Compound & Space group & Case & Functional & Remark & Result & measured \\
\hline
In2Te2Se & Cc & Se on In's site, site 4a at 0.05 0.26 0.51, in the growth that favours it most & r2SCAN+rVV10 with HSE06 band edges & - & energy of defect formation with the Fermi level at the gap centre 1.70 eV & - \\
Al12 Eu2 Mn5 & #166 & - & r2SCAN & - & E$_f$ -0.32 eV atom⁻¹ & - \\
Rh1 Ru1 Y4 & #141 & - & r2SCAN & - & closest Y–Ru contact distance 2.92 angstrom; closest Y–Rh contact distance 2.94 angstrom & - \\
Cd1 Sc2 Se4 & #227 & - & r2SCAN+rVV10 & - & maximum phonon frequency 304 cm⁻¹; arithmetic mean of the phonon frequencies 153 cm⁻¹; θ$_D$ (from mean phonon frequency) 293 K; largest frequency gap in the phonon band structure 12 cm⁻¹; energy of zero-point lattice vibrations 28.5 meV atom⁻¹; heat capacity per unit mass at constant volume and 298 K 0.319 J g⁻¹ K⁻¹ & - \\
HgSe & Pnma & -2.25% biaxial strain in the (100) plane & HSE06+D3(BJ) & - & volume 25.9 Å³/atom & unstrained HgSe (F-43m): volume = 28.15 Å³/atom (diffraction) \\
Rb2Sn5As6 & I-43m & - & r2SCAN+rVV10 & - & shear elastic modulus 2 GPa; tensile modulus 6 GPa & - \\
Fe1 Ni5 Pt6 & #71 & - & r2SCAN & - & μ_0M_s 0.75 T; DOS spin polarization at E$_F$ -64 % & - \\
O1 Zn1 & #216 & - & r2SCAN & - & average phonon frequency of the Zn atoms 184 cm⁻¹; average phonon frequency of the O atoms 453 cm⁻¹ & - \\
Au2 In9 Y3 & #71 & - & r2SCAN & - & resistivity–mean free path product along the worst axis 42.4 ×10⁻¹⁶ Ω m² & - \\
zinc blende-type SiC(110) covered by Tl(0001) & - & - & r2SCAN+rVV10 & this method failed its lab check & separation work 1.24 J/m²; work of adhesion (capped at twice the metal surface energy) 0.94 J/m²; θ$_c$ 0 degrees & - \\
Co2 Fe3 Rh1 & #123 & - & r2SCAN+SOC & - & orbital magnetic moment of cobalt with spins along c 0.059 Bohr magnetons; orbital moment of Co for a-axis magnetisation 0.059 Bohr magnetons & - \\
Ba1 Ga4 O12 Sb2 & #87 & at 300 K & r2SCAN & - & phonon frequency at 50% of cumulative κ$_{lat}$ (grain size 100 nm) 90 cm⁻¹; phonon frequency at 90% of cumulative κ$_{lat}$ (grain size 100 nm) 229 cm⁻¹ & - \\